First-principles data

[DFT (PBEsol)] hexagonal tungsten carbide, +3% biaxial strain in the (0001) plane, other dimensions held (remark: without LO-TO splitting): highest optical phonon frequency at Γ = 571 cm^-1
[revPBE+D3(BJ)] RbO3F (R3m) (remark: without LO-TO splitting): highest optical phonon frequency at Γ = 938 cm^-1
[r2SCAN meta-GGA] lutetium oxychloride (P4/nmm) (remark: without LO-TO splitting): highest optical phonon frequency at Γ = 591 cm^-1
[SevenNet-0 (machine-learned potential)] TiMoCu2 (P-6m2) (remark: without LO-TO splitting): highest optical phonon frequency at Γ = 246 cm^-1
[DFT (PBEsol)] LiBaAs (P-6m2), at 1.5 GPa (remark: without LO-TO splitting): highest optical phonon frequency at Γ = 383 cm^-1
[PET-OMAD-S (machine-learned potential)] AlB2-type HfB2 (P6/mmm) (remark: without LO-TO splitting): highest optical phonon frequency at Γ = 762 cm^-1
[PET-OMat-S (machine-learned potential)] MgAl (Fd-3m) (remark: without LO-TO splitting): highest optical phonon frequency at Γ = 261 cm^-1
[PET-OMAD-S (machine-learned potential)] pyrite iron disulphide (remark: without LO-TO splitting): highest optical phonon frequency at Γ = 428 cm^-1 [observed: highest zone-centre phonon = 430 cm⁻¹ (pyrite, cubic, single crystal, 300 K, micro-Raman)]
[DFT (PBEsol)] hcp rhenium (P6_3/mmc), +2.4% biaxial strain in the (0001) plane, other dimensions held (remark: without LO-TO splitting): highest optical phonon frequency at Γ = 104 cm^-1
[PET-MAD-S 1.6 (machine-learned potential)] TiTaSi2 (Immm) (remark: without LO-TO splitting): highest optical phonon frequency at Γ = 387 cm^-1
[SevenNet-0 (machine-learned potential)] BeZnS2 (P3m1) (remark: without LO-TO splitting): highest optical phonon frequency at Γ = 527 cm^-1
[DFT (PBEsol)] HfZr2C3 (I4/mmm) (remark: without LO-TO splitting): highest optical phonon frequency at Γ = 604 cm^-1
[DFT (PBEsol)] zinc-blende CdTe (F-43m), +1.5% biaxial strain in the (001) plane (remark: without LO-TO splitting): highest optical phonon frequency at Γ = 141 cm^-1 [observed: unstrained CdTe (F-43m): highest zone-centre phonon = 141 cm⁻¹ (Raman scattering)]
[r²SCAN+D4] w-boron nitride (P6_3mc) (remark: without LO-TO splitting): highest optical phonon frequency at Γ = 1150 cm^-1 [observed: BN (hexagonal, AA' stacking, P63/mmc): highest zone-centre phonon = 1366 cm⁻¹ (Raman spectroscopy)]
[DFT (PBEsol)] otavite (cadmium carbonate) (remark: without LO-TO splitting): highest optical phonon frequency at Γ = 1389 cm^-1 [observed: highest zone-centre phonon = 1393 cm⁻¹ (powder, Raman at ambient conditions)]
[DFT (PBEsol)] HfWSi (P3m1) (remark: without LO-TO splitting): highest optical phonon frequency at Γ = 429 cm^-1
[EAM (force field)] WMo3 (P2/m) (remark: without LO-TO splitting): highest optical phonon frequency at Γ = 279 cm^-1
[DFT (PBE)] RuAl2 (I4/mmm) (remark: without LO-TO splitting): highest optical phonon frequency at Γ = 440 cm^-1
[SevenNet-l3i5 (machine-learned potential)] CaMnF4 (I4/mcm), +1.2% biaxial strain in the (001) plane (remark: without LO-TO splitting): highest optical phonon frequency at Γ = 411 cm^-1
[PET-OMAD-S (machine-learned potential)] chalcopyrite CuTlTe2 (remark: without LO-TO splitting): highest optical phonon frequency at Γ = 185 cm^-1
[DFT (PBEsol)] LiBGeSe4 (I-4) (remark: without LO-TO splitting): highest optical phonon frequency at Γ = 598 cm^-1
[DFT (PBEsol)] silicon carbide (P3m1) (remark: without LO-TO splitting): highest optical phonon frequency at Γ = 920 cm^-1 [observed: SiC (3-layer polytype, F-43m): highest zone-centre phonon = 795 cm⁻¹ (Raman)]
[PET-OMAD-S (machine-learned potential)] CdZn2Se2Te (P3m1) (remark: without LO-TO splitting): highest optical phonon frequency at Γ = 223 cm^-1
[DFT (PBEsol)] L12 TiRh3 (remark: without LO-TO splitting): highest optical phonon frequency at Γ = 225 cm^-1
[DFT-LDA] hexagonal close-packed ruthenium metal, at 9 GPa (remark: without LO-TO splitting): highest optical phonon frequency at Γ = 286 cm^-1
[DFT (PBEsol)] lithium zirconium nitride (P-3m1), -1% uniaxial strain along [11-20] (remark: without LO-TO splitting): highest optical phonon frequency at Γ = 633 cm^-1
[DFT (PBEsol)] Cu3Au-type PtCu3, at 3 GPa (remark: without LO-TO splitting): highest optical phonon frequency at Γ = 248 cm^-1
[DFT-LDA] CsCl-type cesium iodide (remark: without LO-TO splitting): highest optical phonon frequency at Γ = 68 cm^-1 [observed: highest zone-centre phonon = 63.7 cm⁻¹ (give or take 1.7)]
[SCC-DFTB (tight binding)] 2H-elemental silver, at 3 GPa (remark: without LO-TO splitting): highest optical phonon frequency at Γ = 109 cm^-1
[DFT (PBEsol)] WVC2 (P-3m1) (remark: without LO-TO splitting): highest optical phonon frequency at Γ = 704 cm^-1
[DFT-LDA] cesium hexaiodotellurate (Fm-3m), at 0.5 GPa (remark: without LO-TO splitting): highest optical phonon frequency at Γ = 173 cm^-1
[r2SCAN meta-GGA] Na7(HPO4)2(PO4) (Pmn21) (remark: without LO-TO splitting): highest optical phonon frequency at Γ = 3233 cm^-1